When Na2UO4 (Pccn) is measured, the volume is 14.49 Å³/atom (diffraction). r2SCAN+rVV10 gives Na$_2$UO$_4$ (sodium uranium oxide) (Pbam) an atomic volume of 13.5 A^3/atom.
As measured, unstrained La2NiO4 (I4/mmm) has a volume of 13.61 Å³/atom (diffraction). PBEsol predicts that HTT La$_2$NiO$_4$ ((001) in-plane biaxial strain of +1%) (remark: doubtful) has an atomic volume of 13.0 A^3/atom.
r2SCAN gives Co3Ir2Pt2 (C2/m) an atomic volume of 13.3 A^3/atom.
PBEsol predicts that intermetallic Fe$_3$Pt$_5$CoNi (Pm) has an atomic volume of 13.2 A^3/atom.
r2SCAN gives CrAg$_3$Te$_4$ (chromium silver telluride) (P$\bar{4}$3m) an atomic volume of 33.6 A^3/atom.
r2SCAN predicts that Zr$_2$N$_2$Te (Immm) has an atomic volume of 19.7 A^3/atom.
r2SCAN predicts that AgZn4Ga5 (C2/m) has an atomic volume of 17.1 A^3/atom.
PBEsol gives CaZnGa2Al (I-4m2) (-1.5% biaxial strain in the (001) plane) an atomic volume of 18.3 A^3/atom.
HSE06 predicts that Hf$_2$FeIr$_2$CoGa$_2$ (P$\bar{4}$m2) has an atomic volume of 14.8 A^3/atom.
r2SCAN gives BiP7 (P213) an atomic volume of 29.2 A^3/atom.
TM predicts that CsRb$_3$AuICl$_2$ (Pm) has an atomic volume of 41.5 A^3/atom.
r2SCAN+rVV10 predicts that Cs$_3$TeF (Pm$\bar{3}$m) has an atomic volume of 38.5 A^3/atom.